Computed values

| Formula | Symmetry | System | Method | Remark | Result | observed |
|---|---|---|---|---|---|---|
| melt-quenched amorphous Fe₀.₄₃Co₀.₃₂B₀.₂₅ | - | - | r2SCAN meta-GGA | a learned potential made the glass | harmonic lattice specific heat C_V at 500 K 0.515 J/g·K; harmonic lattice specific heat C_V at 600 K 0.525 J/g·K | - |
| Al₂MgO₆Sn | R3 | - | HSE06 hybrid DFT | - | theoretical E_gap 5.16 eV | - |
| cadmium(II) selenide (CdSe) | P3₂21 | - | r2SCAN meta-GGA | - | incompressibility 32 GPa | CdSe (wurtzite, P63mc): bulk modulus 53 GPa |
| SbS2 | C2/m | Sn substituting for Sb (site 2 of 2), 1 in 12 | SevenNet-0+D3(BJ) (machine-learned potential) | - | substitution energy -0.27 eV | - |
| BeH₆Na₄ | Cc | - | r2SCAN meta-GGA | - | DOS effective mass m_d* of the conduction band 7.1 m0; conduction band effective density of states N_c at room temperature 4.8e+20 cm^-3; energy offset of the second conduction band from the first 0.00 eV; m_h 2.7 m0; valence band DOS mass 2.6 m0; VB effective density of states at room temperature 1e+20 cm^-3 | - |
| S₃Se₃Sn₂Zr | P3m1 | under biaxial strain of -1% in the (0001) plane | r²SCAN+D3(BJ)-ATM | - | strain-induced change in total energy 2.366 meV atom⁻¹; half-trace of the in-plane stress tensor (compression negative) -1.556 GPa | - |
| BaSrIr2 | Amm2 | - | r2SCAN meta-GGA | - | shear modulus 21.9 GPa; modulus of elasticity 58.2 GPa; transverse contraction ratio 0.33; theoretical density 8.57 g/cc; B 52.2 GPa; elastic anisotropy (universal index) 1.8 | - |
| F₄HKOTe | P2₁ | - | r2SCAN meta-GGA | signs depend on the cell's orientation | ionic contribution to the electro-optic coefficient r32 1.51 pm/V; ionic contribution to the electro-optic coefficient r12 1.04 pm/V; ionic contribution to the electro-optic coefficient r43 0.38 pm/V; ionic contribution to the electro-optic coefficient r61 -0.46 pm/V; ionic contribution to the electro-optic coefficient r22 0.51 pm/V; ionic contribution to the electro-optic coefficient r41 0.30 pm/V | - |